compound, symmetry, system, functional, remark, result, experiment
Ta-Fe-Ir compound TaFeIr2, P4/mmm, -, r²SCAN, -, colour CIELAB (L*) 79; colour CIELAB (a*) -1; colour CIELAB (b*) -3; colour CIELAB (C*) 4, -
TbB2, P6/mmm, -, PBE0, -, volume 12 Å³ per atom, volume = 12.20 Å³/atom (diffraction)
"Al–Hf–Si–La–O glass (20.1 at.% Al, 9.7 at.% Hf, 4.5 at.% Si, 3 at.% La and 62.8 at.% O)", -, -, r²SCAN+rVV10, a learned potential made the glass, mean Born charge (Al) 2.85 e; mean Born charge (Hf) 4.58 e; mean Born charge (La) 4.08 e; mean Born charge (O) -2.04 e; mean Born charge (Si) 3.30 e, -
strontium magnesium chloride (SrMg2Cl6), P-31m, (0001) surface, r²SCAN+rVV10, perhaps lowered by a distortion, surface energy 0.4 J/m², -
Mg-Sc-Pt compound MgScPt, P31m, "Pd substitutional on Pt (PdPt) (next to 6 Mg and 3 Sc), 1/18 substitution", HSE, -, density of states within about 0.4 eV of the Fermi level 0.573 states/eV per atom, -
amorphous Al60Si40 oxynitride with 8% N, -, -, r²SCAN+rVV10, a learned potential made the glass, mean Born charge (Al) 2.75 e; mean Born charge (N) -2.06 e; mean Born charge (O) -1.77 e; mean Born charge (Si) 3.18 e, -
Nb-Mo-Sn compound Nb6MoSn, Pm-3, -, r²SCAN, -, colour CIELAB (L*) 83; colour CIELAB (a*) 0.00; colour CIELAB (b*) 3; colour CIELAB (C*) 3, -
Fe-Co-Ni compound Fe2CoNi5, P2/m, -, PET-OMat-S (machine-learned potential), -, shear modulus (Hill average) 89.55 GPa; Young's modulus (Hill average) 231.1 GPa; highest zone-centre vibration of the computed cell 277.7 cm⁻¹; energy of mixing from Co3Ni5 and Fe3Ni5 in the P2/m structure -27.41 meV/atom; Poisson's ratio (Hill average) 0.290; longitudinal speed of sound in a polycrystal 5.888 km/s, -
titanium molybdenum nitride (TiMo3N4), P-3m1, -, N12, -, formation energy -0.7 eV per atom, -
Au-Bi compound Au5Bi4, I4/mmm, -, r²SCAN, -, states at the Fermi level 0.32 per eV per atom, -
manganese niobium nitride (MnNb35N18), Cm, -, GGA-PBEsol, -, largest atomic moment 2.21 μB; magnetisation 0.00 T; size of the spin polarisation at Fermi level 0.00 %; lead of parallel spins over the best other order -8 meV per magnetic atom, -
Au-Pd-Cu-Sn compound AuPdCuSn, I-4m2, -, GGA-PBEsol, -, resistivity at 300 K 17 μΩ cm, -
protactinium chloride (PaCl5), C2/c, "(010) surface, top layer Cl, then 2 Cl, from the bulk band edges", HSE, -, surface ionization energy 9.0 eV, -
VZn2Ga, P4/mmm, -, r²SCAN, -, formation energy -0.2 eV per atom, -
SrAlSiN3, P2_1, -, r²SCAN, -, lattice thermal conductivity along a at 300 K by the Boltzmann equation in r2SCAN 19.17 W/(m K); lattice thermal conductivity along b at 300 K by the Boltzmann equation in r2SCAN 19.03 W/(m K); lattice thermal conductivity along c at 300 K by the Boltzmann equation in r2SCAN 17.88 W/(m K); free path beyond which half of the heat is carried at 300 K by the Boltzmann equation in r2SCAN 238.5 nm; mean lattice thermal conductivity with one isotope of each element at 300 K by the Boltzmann equation in r2SCAN 18.40 W/(m K); share of the heat-carrying phonons' scattering that is by four-phonon collisions at 300 K by the Boltzmann equation in r2SCAN 4.4 %, -
MoCu3Se4, P-43m, "neutral Se-on-Mo antisite, 32-atom cell, from the pure elements", r²SCAN, -, formation energy 2.5 eV, -
KLaTa2O7, Amm2, -, HSE, -, net magnetic moment 0.0 μB per atom, -
Ba-Ag-Au-Sn compound Ba2AgAu6Sn, C2/m, -, r²SCAN, -, field gradient Vzz (Sn) -9.76 ×10²¹ V/m²; field gradient's asymmetry (Sn) 0.26, -
ordered ZnTe0.25S0.75, P6_3mc, -, PET-OMat-S (machine-learned potential), -, bulk modulus 59 GPa, -
CuFe2Ti3(PO4)6, P1, -, r²SCAN+U, -, "electrons per atom (filled shells, P 3p) 1.0; band centre from the valence band top (filled shells, P 3p) -6.84 eV; electrons per atom (filled shells, O 2p) 5.0; band centre from the valence band top (filled shells, O 2p) -4.63 eV", -
manganese tin vanadium selenide (MnSnVSe3), Cmcm, -, r²SCAN, -, net magnetic moment 0.0 μB per atom, -
Fr2RbF3, Immm, -, r²SCAN, -, hole mass (along b) 0.72 m_e; hole mass (along a) 16 m_e, -
SrAg2Ga, P63/mmc, -, r²SCAN, -, permittivity at 633 nm (ε1) -5.3; permittivity at 633 nm (ε2) 5.2, -
C20H28MgNa2O26, C2/m, -, r²SCAN+rVV10, -, mean Bader charge (Na) 0.91 e; mean Bader charge (Mg) 1.78 e; mean Bader charge (H) 0.57 e; mean Bader charge (C) 0.68 e; mean Bader charge (O) -1.27 e, -